PBEsol gives CoNiGe2Si2 (space group R-3m, #166) a mean atomic volume of 13.7 A^3/atom. optB88-vdW predicts that Sr4GeS5 (space group I4, #79) (at 4 GPa) has a mean atomic volume of 25.0 A^3/atom. r²SCAN predicts that the manganese titanium selenide MnTi4Se8 (space group C2/m, #12) has a mean atomic volume of 21.5 A^3/atom. r²SCAN gives the francium lanthanum fluoride FrLaF4 (space group Pnma, #62) a mean atomic volume of 18.7 A^3/atom. r²SCAN gives the tantalum ruthenium silicide TaRu3Si2 (space group P4/mmm, #123) a mean atomic volume of 13.4 A^3/atom. r²SCAN predicts that Y2Mg17 intermetallic (space group R-3m, #166) has a mean atomic volume of 23.9 A^3/atom. r²SCAN gives SrLa2Cu3Ag3 intermetallic (space group P-62m, #189) (+0.8% uniaxial strain along [11-20]) a mean atomic volume of 23.3 A^3/atom. r²SCAN gives K6Na14MgTl18 intermetallic (space group Pm-3, #200) a mean atomic volume of 30.6 A^3/atom. r2SCAN+rVV10 gives IrGaAl2 intermetallic (space group Cmcm, #63) a mean atomic volume of 15.1 A^3/atom. r2SCAN+rVV10 predicts that C12O12Ru4S4 (space group I-43m, #217) has a mean atomic volume of 15.5 A^3/atom. r²SCAN gives EuAg (space group Pnma) a mean atomic volume of 28.8 A^3/atom. When it is measured, the volume is 29.95 Å³/atom (diffraction). r²SCAN gives FeCoGa2 intermetallic (space group I4/mmm, #139) a mean atomic volume of 12.2 A^3/atom.